Computed values

SCAN+rVV10 run on wolframite-type magnesium molybdate in P2/c, under 4 GPa finished: average volume per atom = 10.5 Å3/atom; vs observed: MgMoO4 (C2/m) at ambient pressure: volume = 13.23 Å³/atom (293 K, diffraction)
r2SCAN+rVV10 run on C5H8F4N2O in C2/c, under biaxial strain of -0.75% in the (001) plane finished: average volume per atom = 8.4 Å3/atom; vs observed: unstrained C5H8F4N2O (C2/c): volume = 9.04 Å³/atom (93 K, diffraction)
PET-MAD-S 1.6 (machine-learned potential) run on Zr4NbCN4 in R3m, under biaxial strain of +3.6% in the (0001) plane finished: average volume per atom = 12.6 Å3/atom
PET-OMAD-S (machine-learned potential) run on ZrTiSi4 in Pmma finished: average volume per atom = 15.1 Å3/atom
r2SCAN+rVV10 run on C8H10Mn3N8O10 in P21/c finished: average volume per atom = 9.9 Å3/atom
DFT-r2SCAN run on BaPd2Sb2 in I4/mmm, +1.2% uniaxial strain parallel to [100] finished: average volume per atom = 25.1 Å3/atom
r2SCAN+rVV10 run on Li3GdI3Br3 in Cm finished: average volume per atom = 29.6 Å3/atom
DFT-r2SCAN run on V3Mo2Cr in Cmmm finished: average volume per atom = 13.8 Å3/atom